First-principles data

usovite-type Ba2CaMnFe2F14; r2SCAN+U; E_VBM − E_VBM(opposite spin) 2.14 eV; spin splitting between the conduction band edges 3.31 eV
Pd5Ag (#123); r2SCAN+D3(BJ); electronic density of states near the Fermi level (within about 0.4 eV) 1.373 states/eV per atom
crystalline Pd on top of a-ZrO2, with 7 interfacial O atoms per nm²; r²SCAN (remark: a learned potential made the glass; this method failed its lab check); gate electrode EWF 5.972 eV
TaNb2B6 (#191); r²SCAN; 5d orbital population per Ta atom (occupied states) 3.9; band center ε_5d − E_F of occupied Ta states -4.88 eV; 4d orbital population per Nb atom (occupied states) 4.1; band center ε_4d − E_F of occupied Nb states -4.61 eV; 2p orbital population per B atom (occupied states) 2.5; band center ε_2p − E_F of occupied B states -6.42 eV
C12H12FeO6 (#14); r2SCAN+rVV10; electron effective mass m* 0.93 mₑ
BaSnO3(110) (Pm-3m)/Gd2Ti2O7(110) (Fd-3m); r2SCAN+rVV10; interfacial work of separation 1.45 J/m2; shortest interfacial contact distance 1.81 Å; interface dipole potential 0.45 eV
BiZrO4 (#2), electrons; r2SCAN with spin–orbit coupling; S (900 K, doping 1e+18 cm⁻³) -651 μV K⁻¹; S (900 K, doping 1e+19 cm⁻³) -454 μV K⁻¹; S (900 K, doping 1e+20 cm⁻³) -259 μV K⁻¹; S (900 K, doping 1e+21 cm⁻³) -84 μV K⁻¹
GeIrO4 (#65); r²SCAN; modulus of elasticity in shear 115 GPa; Young modulus 303 GPa
hexagonal FeGe, at 600 K; r²SCAN; 100 × F_cubic/F_harmonic at classical thermal displacements 23; four-phonon percentage of the total scattering rate of heat-carrying phonons 14; coherence contribution to lattice thermal conductivity in percent 7
LiYBe2H8 (#164); r²SCAN; enthalpy of formation -0.35 eV/atom
ErV2 (P6/mmm); GGA-PBEsol; lowest q = 0 optical phonon frequency ν_opt (minus sign if imaginary) -56.22 cm^-1
BiCuSe2 (Pnma), holes; r2SCAN with spin–orbit coupling (remark: The undoped crystal's own electrons and holes change the coefficient by 10 μV/K or more up to 10¹⁹ per cm³ at 600 K and up to 10²⁰ at 900 K, and the second set's often at heavier doping and lower temperature too. Those values, of which some even have their sign reversed, hang on the gap, and on giving electrons and holes the same relaxation time. r2SCAN usually makes a gap too narrow); S (600 K, doping 1e+18 cm⁻³) -178 μV K⁻¹; S (600 K, doping 1e+19 cm⁻³) 116 μV K⁻¹; S (600 K, doping 1e+20 cm⁻³) 300 μV K⁻¹; S (600 K, doping 1e+21 cm⁻³) 134 μV K⁻¹
AgNbF6 (#132); GGA-PBEsol; enthalpy of formation -2.59 eV/atom
BiSb7Te12 (#12); r2SCAN+rVV10; magnetic moment per atom 0.00 μB/atom
glassy Se0.41S0.33As0.26; r2SCAN with HSE06's shift (remark: a learned potential made the glass); refractive index n at λ = 1550 nm 2.590
RuCuAl2 (P63mc); HSE; mean atomic volume 14.4 Å³/atom
Ca5N2S2 (#12); r²SCAN; enthalpy of formation -1.56 eV/atom
InAlN (18.75% In)/In0.0625Al0.5Ga0.4375N heterojunction grown on GaN(0001); HSE06 with spin–orbit coupling; theoretical energy gap of In0.0625Al0.5Ga0.4375N 3.799 eV
CaCrO3 (#15); HSE; maximum magnitude of the atomic-sphere moment μ(Cr) 1.64 μ_B; vs expt.: CaCrO3 (Pnma): ordered moment = 1.2 μB (for Cr, at a low temperature, by neutron diffraction, on a powder)
LuBiO3 (#161); M06-SX; electron effective mass m* 0.62 mₑ
FeSc2PuO8 (Cmmm); r2SCAN+U; formation energy relative to the convex hull 134 meV atom⁻¹; ρ 5.91 g/cc
KGdGe2O6 (#15); r²SCAN; enthalpy of formation -2.40 eV/atom
Rb6CaO4 (P63mc); r²SCAN; formation energy relative to the convex hull 0.0 meV atom⁻¹; cohesive energy 3.08 eV/atom; ρ 4.07 g/cc
TbOCl (P4/nmm), (100) surface, 5.8 Å film; N12-SX; conduction band minimum below the vacuum level 1.43 eV
Sc2HfAuN (#123); r²SCAN; enthalpy of formation -1.23 eV/atom
RuSeS (#198), at 300 K; r²SCAN; phonon frequency below which 50% of the heat is carried 91 cm^-1; phonon frequency below which 90% of the heat is carried 151 cm^-1
ordered CaHf0.5Ti0.5As2 (#10); r²SCAN; hafnium electric field gradient (V_zz) -5.32 ×10²¹ V/m²; η of the EFG at Hf 0.11; magnitude of e²qQ/h at the Hf site 434 MHz; highest zero-field quadrupole resonance frequency of the Hf nuclei 92.8 MHz; titanium electric field gradient (V_zz) -1.25 ×10²¹ V/m²; η of the EFG at Ti 0.06
P63/mmc Hf2S(10-12) on P2/c MgWO4(11-1); r2SCAN+rVV10 with HSE06 band edges (remark: this method failed a lab check: a barrier's change between two metals on one substrate); barrier height Φ_Bn 0.242 eV; barrier height Φ_Bp 4.57 eV
La3AsTe2 (#71); r2SCAN+rVV10; arsenic electric field gradient (V_zz) 4.66 ×10²¹ V/m²; η of the EFG at As 0.23; magnitude of e²qQ/h at the As site 35.1 MHz; highest zero-field quadrupole resonance frequency of the As nuclei 17.7 MHz; tellurium electric field gradient (V_zz) -2.99 ×10²¹ V/m²; η of the EFG at Te 0.54
Pt(111)/1L-ZrS3 junction; r2SCAN+rVV10 with HSE06 band edges (remark: this method failed a lab check: a barrier's change between two contacts, against spectra); barrier height Φ_Bn 0.219 eV; barrier height Φ_Bp 1.80 eV
CoRh2PtAl4 (#166); r²SCAN (remark: metallic, and in good metals electrons carry most of the heat); B/G ratio 2.01; longitudinal sound velocity 6.05 km/s; v_t 3.31 km/s; mean sound velocity v_m 3.69 km/s; θ_D 465 K; theoretical minimum κ_L 1.3 W/(m K)
MnTiSe4 (#12); r2SCAN+rVV10; magnetic moment on the manganese atom 3.26 μ_B; magnetic moment on the titanium atom 0.09 μ_B